DFT results

We ran HSE06 on Ba₂RaS₅Ti (space group I4/mcm) and found that its theoretical minimum vertical gap between the valence and conduction bands is 2.24 eV. When tetragonal O₃PbTi (space group P4mm) (+2.4% uniaxial strain along [001]) is calculated with PBE, the theoretical band gap E_g is 2.03 eV. When cubic AlAs is calculated with PBEsol, the single-crystal elastic constant C44 is 51.33 GPa, the VRH Poisson's ratio is 0.269, the estimated Vickers hardness (empirical correlation) is 5.977 GPa, the longitudinal sound velocity v_l (polycrystalline) is 5.819 km s⁻¹, the S-wave velocity of the polycrystalline material is 3.273 km s⁻¹ and the Debye temperature (elastic) is 381.8 K. Experiment gives AlAs (F-43m) a C44 of 59 GPa, a Poisson's ratio of 0.27, a Knoop hardness of 5 GPa, a longitudinal speed of sound of 5.7 km/s (approximate, derived from GaAs/AlAs superlattice line frequencies with elastic model, along growth axis, Raman folded acoustic phonons) and a Debye temperature of 417 K (cubic, 300 K). When LiSn2 (space group Pbam) (no spin) is calculated with r²SCAN, the atomic volume is 22.9 A^3/atom. We ran r²SCAN on Ba3Ge15Si8 (space group Pm-3n) and found that its total magnetic moment per atom is 0.00 μ_B/atom. We ran PBEsol on BN: monolayer hexagonal BN with 2 N removed, structure 64fdb4 and found that its energy relative to the starting structure is 3.24 eV. We ran r²SCAN on D022 Al₃Ti (+0.8% uniaxial strain along [001]) and found that its lowest zone-centre optic mode frequency (negative when imaginary) is 202.7 cm^-1. We ran LDA on antifluorite Rb₂Se (space group Fm3̄m) (-2.25% biaxial strain in the (001) plane, other dimensions held) and found that its electron band mass is 0.30 m₀. When Br₄Ga₂Sn (space group C2/m) is calculated with a fit to the RPA's screening (on r2SCAN's bands), the inverse range of the dielectric screening is 1.15 Å⁻¹. When LiBF4 (space group Cmcm) is calculated with r²SCAN, the ρ is 2.52 g cm⁻³, the E_hull (compound itself excluded from the hull) is -72 meV per atom and the cohesive energy of the solid is 5.05 eV atom⁻¹. When LiBF4 (P3121) is measured, the density is 1.967 g/cm³. When Bi₄Cd₂I₂O₇ (space group P2₁) is calculated with r2SCAN+D4, the lowest zone-centre optical mode frequency is 14 cm^-1, the maximum phonon frequency ω_max at Γ (with NAC) is 560 cm^-1 and the minimum eigenvalue of the static dielectric tensor is 13.61. We ran AM05 on Heusler ScPd2Al (space group Fm-3m) and found that its theoretical band gap E_g is 0.00 eV.